DFT results

According to PBEsol, Ga2AlB2N5 [R3m] (at 3 GPa) has a reciprocal of the direction-averaged inverse hole effective mass of 0.720 m_0.

According to r2SCAN, Ti₂PtGa₂ [P4/mbm] has a distance between nearest gallium atoms of 2.44 angstrom, a nearest-neighbour bond length d(Pt–Ga) of 2.47 angstrom and a nearest-neighbour bond length d(Ti–Ga) of 2.63 angstrom.

At the HSE06 level, HfSnO3 [R-3] shows a computed band gap Eg of 3.03 eV.

According to r2SCAN, Mg₃Ta₆O₁₁ [P3̄m1] (at 300 K) has an a-axis lattice thermal conductivity of a single 100 nm grain of 8.1 W/(m·K), a grain-interior phonon thermal conductivity parallel to b at 100 nm grain size of 8.1 W/(m·K) and an intragrain lattice thermal conductivity along c for a grain size of 100 nm of 4.5 W/(m·K).

At the r2SCAN level, Ti₂MoNi [Fm3̄m] shows a plasma frequency ωp of 3.51 eV, a Fermi-surface rms average of vF of 3.71 ×10⁵ m/s and a ρλ of 15.8 ×10⁻¹⁶ Ω m².

At the r2SCAN level, BaSb₂O₆ (barium antimonate) [Fddd] shows a me* along c of 0.41 m_0, an electron effective mass along the a axis of 0.45 m_0 and an electron effective mass along the b axis of 0.46 m_0.

Experimentally, Li2CaGeO4 (I-42m) has a volume of 10.89 Å³/atom (diffraction). According to r²SCAN+rVV10, Li₂CaGeO₄ (lithium calcium germanate) [I4̄2m] has a V/N of 10.7 A^3/atom.

According to r²SCANh, CrNbVO₆ [P312] has a net magnetization of 0.00 μB/atom.

According to PBEsol, Cd₂Zr₃O₈ [C2/m] (-0.8% uniaxial strain along [001]) has a lowest ω_opt(Γ) (< 0 if imaginary) of 87.57 cm-1, an average ε∞ of 4.563 and a directionally averaged long-wavelength refractive index of 2.136.

As measured, PdSn2 (I41/acd) has a formation enthalpy of -150 kJ/mol (at 300 K, by direct drop calorimetry). According to PBEsol, PdSn₂ [Pnnm] has a formation energy per atom of -0.39 eV atom⁻¹.

Experiment gives CsBr (Pm-3m) a bulk modulus of 15.7 GPa (B2 (CsCl-type)). According to r²SCAN+rVV10, CsCl-type CsBr [Pm-3m] has a bulk modulus of 18.1 GPa.

At the r2SCAN level, Sc3FeB7 [Cmcm] (remark: metallic, and in good metals electrons carry most of the heat) shows a K/G of 1.03, a longitudinal sound velocity of 10.5 km s⁻¹, a speed of sound (transverse waves) of 6.84 km s⁻¹, a vm of 7.51 km s⁻¹, a Debye temperature of 1048 K and a glass limit of κ_lat of 3.0 W/(m·K).